First-principles data

* Au5AlSn2 (C2/m): r²SCAN E_f -0.08 eV/atom
* Pt2Ag3Au2 (C2/m): r²SCAN E_f -0.03 eV/atom
* HfTiMnPd (P4mm, #99): HSE E_f -0.15 eV/atom
* MnPdZn2 (I4/mmm, #139): r²SCAN E_f -0.37 eV/atom
* vuorelainenite (MnV2O4): r²SCAN E_f -2.48 eV/atom
* KVN2 (Fd-3m, #227): GGA-PBEsol E_f -0.83 eV/atom
* Cd4ZnTe5 (R3m): WC E_f -0.24 eV/atom
* Y2Mn4Ga3C3 (C2): r²SCAN E_f -0.37 eV/atom
* NbRu2Pt (P4/mmm, #123): GGA-PBEsol E_f -0.41 eV/atom
* ordered Cd0.125Zn0.875Te (P3m1, #156): GGA-PBEsol E_f -0.39 eV/atom
* Bi2TiTeO8 (P-1, #2): r²SCAN E_f -1.78 eV/atom
* Mg2Ni5ZnB2 (P4/mbm): r²SCAN E_f -0.33 eV/atom
* Cu15AuZn4 (P4/mmm, #123): r²SCAN E_f -0.07 eV/atom
* Y8SiTe3S3 (R-3m): r2SCAN+rVV10 E_f -1.68 eV/atom
* Ag2MnCr2Se6 (C2/m, #12): r²SCAN E_f -0.59 eV/atom
* c-ZrO2: RPA@r2SCAN E_f -3.65 eV/atom; vs measured: ZrO2 (phase not stated): formation enthalpy -258.2 kcal/mol (298 K)
* Fe2Co3Ni4 (C2/m, #12): TM (remark: doubtful: it includes the strain energy of another functional's geometry) E_f -0.02 eV/atom
* Sc2Ti4C3 (C2/m, #12): WC (remark: doubtful: it includes the strain energy of another functional's geometry) E_f -0.61 eV/atom
* SrCa6 (R-3, #148): r²SCAN E_f 0.02 eV/atom
* KNa2Np3Se6 (C2/m, #12): r2SCAN+rVV10 E_f -1.75 eV/atom
* TiPt2S5Se (P3m1, #156): r2SCAN+D3(BJ) E_f -0.83 eV/atom
* SnGe2SiO8 (P2/m): LDA (remark: doubtful: it includes the strain energy of another functional's geometry) E_f -2.24 eV/atom
* ordered PbSi0.5Ge1.5 (Imm2, #44): SevenNet-l3i5 (machine-learned potential) E_f 0.19 eV/atom
* C20H17O2P (Cc, #9): r2SCAN+rVV10 E_f -0.11 eV/atom
* Tl2TaSCl5 (I4mm): BLYP E_f -1.38 eV/atom
* BaGeP2S8 (C2/m, #12): MACE-MPA-0 (machine-learned potential) E_f -0.47 eV/atom
* ordered CsK0.5Rb0.5Se (P-4m2, #115): HSE E_f -1.15 eV/atom
* In (P6/mmm, #191), no spin: r²SCAN E_f 0.01 eV/atom
* bytízite (Cu3SbSe3): r2SCANh E_f -0.24 eV/atom; vs measured: formation enthalpy -164 kJ/mol (powder, 298 K, EMF)
* GeSe (R-3m, #166): r²SCAN E_f -0.23 eV/atom; vs measured: GeSe (Pnma): formation enthalpy -50.3 kJ/mol (298.15 K)
* Cs2OsO3 (P6_3/mmc, #194): r2SCAN+rVV10 E_f -1.44 eV/atom
* Ba2BS6 (P2_1/c, #14): r2SCAN+rVV10 E_f -1.32 eV/atom